First-principles data

Q: What does r2SCANh give for tetragonal Cr5Si3?
A: The spin contribution to the Cr magnetic moment is 2.98 Bohr magnetons and the spin contribution to the Si magnetic moment is 0.02 Bohr magnetons.

Q: What does PBE+U give for CrOCl in Pmmn?
A: The spin contribution to the Cr magnetic moment is 2.51 Bohr magnetons.

Task: estimate the revPBE+D3 result for CrO6Sc3 in R-3.
Answer: spin contribution to the Cr magnetic moment 2.38 Bohr magnetons

In the lab, CrB2 (P6/mmm) shows an ordered moment of 0.5 μB (for Cr, in a cycloidal order, by neutron scattering, on a very thin sample).
Task: estimate the vdW-DF-cx result for AlB2-type CrB2 in P6/mmm.
Answer: spin contribution to the Cr magnetic moment 1.13 Bohr magnetons

As measured, ZnCr2Se4 (Fd-3m) has an ordered moment of 3 μB (for Cr, 4.2 K).
Task: estimate the r2SCAN with its own U and V result for ZnCr2Se4 in Fd-3m (on the r2SCAN structure).
Answer: spin contribution to the Cr magnetic moment 3.27 Bohr magnetons

Task: estimate the LAK result for chromium heminitride (Cr2N) in P-31m.
Answer: spin contribution to the Cr magnetic moment 2.25 Bohr magnetons

Q: What does r2SCAN meta-GGA give for chromic sulphate (Cr2(SO4)3) in R-3?
A: The spin contribution to the Cr magnetic moment is 2.41 Bohr magnetons.

In experiments on CrBr3 (R-3), the ordered moment is 2.74 μB (rhombohedral layered, for Cr, 6 K, neutron powder diffraction).
Q: What does DFT-LDA give for rhombohedral chromic bromide?
A: The spin contribution to the Cr magnetic moment is 2.68 Bohr magnetons.